Calculated properties

| Formula | Symmetry | System | lab value | Theory | Remark | Total magnetic moment per atom [Bohr magnetons per atom] |
|---|---|---|---|---|---|---|
| CoNiZnSn | F4̄3m | - | - | r²SCAN | - | 0.36 |
| MnW3Co8 | P-4m2 | on the lattice of NbW3Co8 | - | HSE | - | 1.72 |
| FrFe₂Cl₈ | C2/m | - | - | r2SCAN+U+rVV10 | - | 0.00 |
| K₄La₃PuS₈ | R3̄m | - | - | r2SCAN+rVV10 | - | 0.31 |
| TiAg₂ | I4/mmm | - | - | OFR2 | - | 0.21 |
| MnRhCoGe | F4̄3m | +2% strain along the [111] axis, no transverse cell relaxation | MnRhCoGe (LiMgPdSn-type (Y-type) cubic Heusler, F-43m): saturation moment per atom 1.225 μB (5 K, vibrating sample magnetometry up to 50 kOe) | r²SCAN | - | 1.27 |
| Ag₃CuF₆ | R3̄ | - | - | r²SCAN | - | 0.00 |
| CaSO₄ (calcium sulfate) | P2₁3 | - | - | r²SCAN | - | 0.00 |
| Zn₄BeSi₂O₈(O₂) | P2₁ | - | - | r²SCAN | - | 0.00 |
| Bi2O3 | Ia-3 | - | - | r²SCAN | - | 0.00 |
| Ti₄W₆O₂₅ | Cmc2₁ | - | - | r2SCAN+U | - | 0.00 |
| Nb₂V₃As₂ | C2/m | - | - | r²SCAN | - | 0.06 |
| GdY3Ni4 | Pm | - | - | r²SCAN | - | 0.93 |
| Mn(C₄H₄N₂)₂(SeCN)₂ | C2/m | - | - | r2SCAN+rVV10 | - | 0.00 |
| MgAl₂SiP₄ | Pmn2₁ | - | - | r2SCAN+rVV10 | - | 0.00 |
| Zn₂CoWO₆ | R3 | - | - | r2SCAN+U | - | 0.00 |
| FePdNi₄ | F4̄3m | - | - | WC | doubtful | 0.87 |
| ReNiSn | P4̄3m | pressure: 5 GPa | - | GGA-PBEsol | - | 0.04 |
| GeTe | R-3m | - | - | vdW-DF-cx | - | 0.00 |
| BaGd₂S₄ | Pnma | - | - | r2SCAN+rVV10 | - | 0.00 |
| AgBr (silver bromide) | P4̄2₁m | - | - | r2SCAN+rVV10 | - | 0.00 |
| VAg₂As₂ | C2/m | - | - | r2SCAN+rVV10 | the magnetic order is undecided | 0.01 |
| V3Hg | Pm-3n | - | - | r²SCAN | - | 0.66 |
| BaPtGe₃ | I4mm | - | - | r²SCAN | - | 0.00 |
| Sr₆AsS₄ | Cmcm | - | - | r2SCAN+rVV10 | - | 0.09 |
| Y3Fe4Al2 | P-1 | - | - | r²SCAN | - | 0.00 |
| GdYFe2O6 | Pmc21 | - | - | r2SCAN+U | - | 0.00 |
| MnCo2NiGa4 | R-3m | - | - | r²SCAN | - | 0.70 |
| HfCrCu₆ | P4/mmm | superlattice, 1/1 stacking | - | vdW-DF-cx | - | 0.57 |
| L10 CoPt | P4/mmm | -1.5% biaxial strain in the (001) plane | unstrained CoPt (P4/mmm): net moment 1.2 μB/atom | r²SCAN | - | 1.20 |
| Ba6Sr2Ag | P-6m2 | - | - | r²SCAN | - | 0.00 |
| Ti7In4 | R-3m | +1% uniaxial strain along [0001], other dimensions held | - | BEEF-vdW | doubtful | 0.16 |